First-principles data

## Tl2RaS2 (space group R-3m, no. 166)
r2SCAN+rVV10 results
theoretical band gap: 1.95 eV

## La4ScGaAl2O12 (space group R-3)
r2SCAN results
energy of formation: -3.49 eV/atom

## rhombohedral BaTiO3 (11-20) grown on NiFe2O4 (100) [spinel (110)]
r2SCAN+rVV10 results
work of separation: 2.56 J/m²
shortest distance across: 1.89 Å
interface dipole: -0.93 eV

## ZrPd8Zn2 (space group C2/m)
r2SCAN results
interband ε2 (0.5 eV): 71
interband ε2 (0.75 eV): 51
interband ε2 (1 eV): 42
interband ε2 (1.25 eV): 38
interband ε2 (1.5 eV): 30
interband ε2 (2 eV): 23

## KNbO3 (space group Pm, no. 6), substitutional Zr impurity at the K site (ZrK), 1 in every 6 substituted
MACE-MPA-0 (machine-learned potential) results
substitution energy: -0.25 eV

## Na2Rh2TiO6 (space group C2/m, no. 12)
r2SCAN results
energy above hull: 28 meV/atom
cohesive energy: 5.03 eV/atom
density: 5.16 g/cm³

## FrLi2P (space group Pmmn, no. 59)
r2SCAN+rVV10 results
volume: 25.4 Å³/atom

## BeTe (space group P63mc), interstitial H
r2SCAN, against HSE06's band edges results
defect's donor level, below the conduction-band bottom: 2.13 eV
defect's deepest level, from the nearer band edge: 0.76 eV
defect's acceptor level, above the valence-band top: 0.76 eV
formation energy of interstitial H⁺ at the valence-band top: 1.63 eV

## delafossite CoPtO2
r2SCAN+U results
energy of formation: -1.01 eV/atom

## K2CeCdO4 (space group P2/m, no. 10)
r2SCAN results
mean electron mass: 29.00 m_e

## defect zinc-blende Si3P4
r2SCAN results
mean on site force constant (Si): 228 N/m
mean on site force constant (P): 188 N/m

## Fe5NiPt6 (space group Cmmm)
r2SCAN results
states at the Fermi level per eV per atom of its element (Fe 3d): 0.48
states at the Fermi level per eV per atom of its element (Ni 3d): 0.83
states at the Fermi level per eV per atom of its element (Pt 5d): 0.20

## CuBSSe (space group Cc)
HSE06 results
lattice constant a: 7.330 Å
lattice constant b: 7.330 Å
lattice constant c: 5.821 Å
density: 4.962 g/cm³
mean distance to the nearest neighbour: 2.060 Å
β of the conventional cell: 127.5 °

## α-V2O5, under biaxial strain of +1.5% in the (100) plane
r2SCAN results
remark: without LO-TO splitting
top optical phonon: 1057 cm-1
observed: unstrained V2O5 (Pmmn): highest zone-centre phonon = 992 cm⁻¹ (Raman spectroscopy)

## LaPtPO (space group P4/nmm, no. 129), fixed LaPtAsO cell
PBEsol results
density of states within about 0.2 eV of the Fermi level: 0.332 states/eV per atom

## β-brass (CuZn)
r2SCAN results
energy of formation: -0.11 eV/atom
observed: formation enthalpy = -24.1 kJ/mol (ordered)

## Ag2CuAl3 (space group Cmmm, no. 65)
HSE12s results
remark: without LO-TO splitting
top optical phonon: 280 cm-1

## YTe2 (space group P4/nmm, no. 129)
HSE06 results
theoretical band gap: 0.00 eV

## La2AgGaSe5 (space group Cmc21, no. 36)
r2SCAN+rVV10 shifted to the HSE06 gap results
refractive index at long wavelengths: 2.89
electronic permittivity: 8.35
refractive index at 589 nm: 3.28
birefringence at long wavelengths: 0.062
birefringence at 589 nm: 0.055
onset of direct absorption at 1 per μm: 1.76 eV

## Pt2ZnAl (space group P4/mmm, no. 123)
r2SCAN results
absorption of a small sphere in water (400 to 700 nm): 19 μm²/μm³
absorption of a small sphere in water (700 to 1350 nm): 6.5 μm²/μm³

## Ti2ReB2 (space group P4/mbm)
r2SCAN results
permittivity at 633 nm (ε1): 5.6
permittivity at 633 nm (ε2): 21

## HfNi4Si2 (space group P42/mnm, no. 136)
r2SCAN results
permittivity at 633 nm (ε1): -6.8
permittivity at 633 nm (ε2): 17

## Zr2NiPd3Al2 (space group P3m1, no. 156)
r2SCAN results
electrons per atom (filled shells, Al 3p): 2.4
band centre from the Fermi level (filled shells, Al 3p): -2.94 eV

## Sc4Au3Zn (space group R-3m, no. 166)
r2SCAN results
electrons per atom (filled shells, Sc 3d): 1.9
band centre from the Fermi level (filled shells, Sc 3d): -2.24 eV
electrons per atom (filled shells, Au 5d): 9.6
band centre from the Fermi level (filled shells, Au 5d): -5.28 eV
electrons per atom (filled shells, Zn 3d): 9.9
band centre from the Fermi level (filled shells, Zn 3d): -7.37 eV